DFT results

Nb4VB6 in Cmmm; DFT-r2SCAN; calculated energy gap: 0.00 eV
Ti3Ir2Pt in P4/mmm, -1.2% biaxial strain in the (001) plane; HISS+SOC; calculated energy gap: 0.00 eV
RuIn2 in P4/mmm; DFT-HSE06; calculated energy gap: 0.00 eV
orthorhombic lithium manganese iodide Li5MnI8 in No. 65; DFT-HSE06; calculated energy gap: 0.33 eV
Na2LaBiTeS3 in Pm; DFT-HSE06; calculated energy gap: 2.44 eV
triclinic C14H28N2O8 in No. 2; r²SCAN+rVV10; calculated energy gap: 5.17 eV
hexagonal lanthanum nickel antimonide La2NiSb2 in No. 194; DFT-HSE06; calculated energy gap: 0.00 eV
trigonal LuRb3Sb2O6 in No. 164; DFT-HSE06; calculated energy gap: 3.73 eV
cubic BTaO4 in No. 216; HSEsol; calculated energy gap: 6.47 eV
I-Cu2WS4 in I-42m; DFT-HSE06; calculated energy gap: 2.34 eV; vs measured: optical gap = 2.1 eV (roughly, at an unstated temperature, by diffuse reflectance, on a powder)
triclinic PtO2F2 in No. 2; GW (G0W0@r²SCAN); calculated energy gap: 2.85 eV
perovskite caesium calcium hydride; DFT-HSE06; calculated energy gap: 4.30 eV
monoclinic strontium aluminum phosphide Sr3Al2P4 in No. 15; DFT-r2SCAN; calculated energy gap: 1.63 eV
rhombohedral cadmium(II) oxide in No. 160; DFT-HSE06; calculated energy gap: 1.05 eV; vs measured: CdO (Fm-3m): optical gap = 2.5 eV (direct)
tetragonal intermetallic SrMnGa in No. 129; HISS; calculated energy gap: 0.00 eV
monoclinic CrHfS2Te2 in No. 10; DFT-HSE06; calculated energy gap: 0.00 eV